Calculated properties

- Ag3Cl4Li (space group Pm-3m, no. 221): GGA-PBEsol longitudinal speed of sound in a polycrystal 3.626 km/s, transverse speed of sound in a polycrystal 1.435 km/s, elastic Debye temperature 179.2 K
- Al4Ni3Os (space group Im-3m, no. 229): GGA-PBEsol longitudinal speed of sound in a polycrystal 6.189 km/s, transverse speed of sound in a polycrystal 3.270 km/s, elastic Debye temperature 471.9 K
- rock-salt SnSe (space group Fm-3m): GGA-PBE longitudinal speed of sound in a polycrystal 3.858 km/s, transverse speed of sound in a polycrystal 2.218 km/s, elastic Debye temperature 242.3 K; vs expt.: SnSe (Pnma): longitudinal speed of sound = 2730 m/s (ultrasonic pulse echo), transverse speed of sound = 1250 m/s (ultrasonic pulse echo); SnSe (orthorhombic Pnma): Debye temperature = 206 K (single crystal, calorimetric, heat capacity)
- AlSb (space group F-43m), +0.5% biaxial strain in the (001) plane: GGA-PBEsol longitudinal speed of sound in a polycrystal 4.665 km/s, transverse speed of sound in a polycrystal 2.629 km/s, elastic Debye temperature 282.5 K; vs expt.: unstrained AlSb (F-43m): longitudinal speed of sound = 4.91 km/s, transverse speed of sound = 2.84 km/s, Debye temperature = 292 K